Computed values

Experimentally, InS2Tl (monoclinic layered, C2/c) has a smallest direct gap of 2.28 eV (300 K, optical measurements). GW (G0W0 from PBE) gives InS2Tl-II a calculated min. direct gap of 1.670 eV.
PBE gives ordered CdS0.5Se0.5 in P-4m2, no. 115 (-2.4% biaxial strain in the (001) plane, other dimensions held) a direction-averaged hole mass mh (harmonic mean) of 0.215 mₑ, an E_strain of 11.79 meV/atom and a mean in-plane stress σ∥ (positive = tensile) of -2.824 GPa.
PET-OMAD-S (machine-learned potential) gives Sr2NI in R-3m (remark: without LO-TO splitting) a maximum zone-center phonon frequency (no LO-TO splitting) of 317 cm-1.
PBEsol+DMFT at 600 K, paramagnetic gives Li2FeO3 in Cc (double counting: following, kelvin: 600) a DMFT gap in the paramagnetic phase of 0.9 eV and a largest instantaneous local magnetic moment along one axis from DMFT of 3.92 μB.
r2SCAN predicts that BaP2Pa in R-3m, no. 166 has a density of 6.42 g cm⁻³, a formation energy ΔEcp relative to the most competing phases of 18 meV/atom, a cohesive energy Ec of 5.18 eV atom⁻¹ and a Fermi-level density of states of 0.69 per eV per atom.
r2SCAN gives NbPdZn2 in Fm-3m a chroma √(a*² + b*²) of 11, a CIELAB L* of 77, a redness (a*) of -2, a b* of 11, a minimum plasma frequency over polarization directions of 2.47 eV and a fraction of incident solar radiation absorbed by a flat surface of 49 %.
Measurements on F4NiRb2 (I4/mmm) find a Néel temperature of 90 K. r2SCAN linear response, Monte Carlo gives F4NiRb2 in I4/mmm, no. 139 (transition: Néel) a Néel temperature from linear-response theory of 111 K.
Measurements on unstrained Li3Sb (β, Fm-3m) find a band gap of 1.25 eV. HSE06@PBE gives cubic Li3Sb (-2.25% uniaxial strain along [111], other dimensions held) a calculated VBM–CBM gap of 1.12 eV.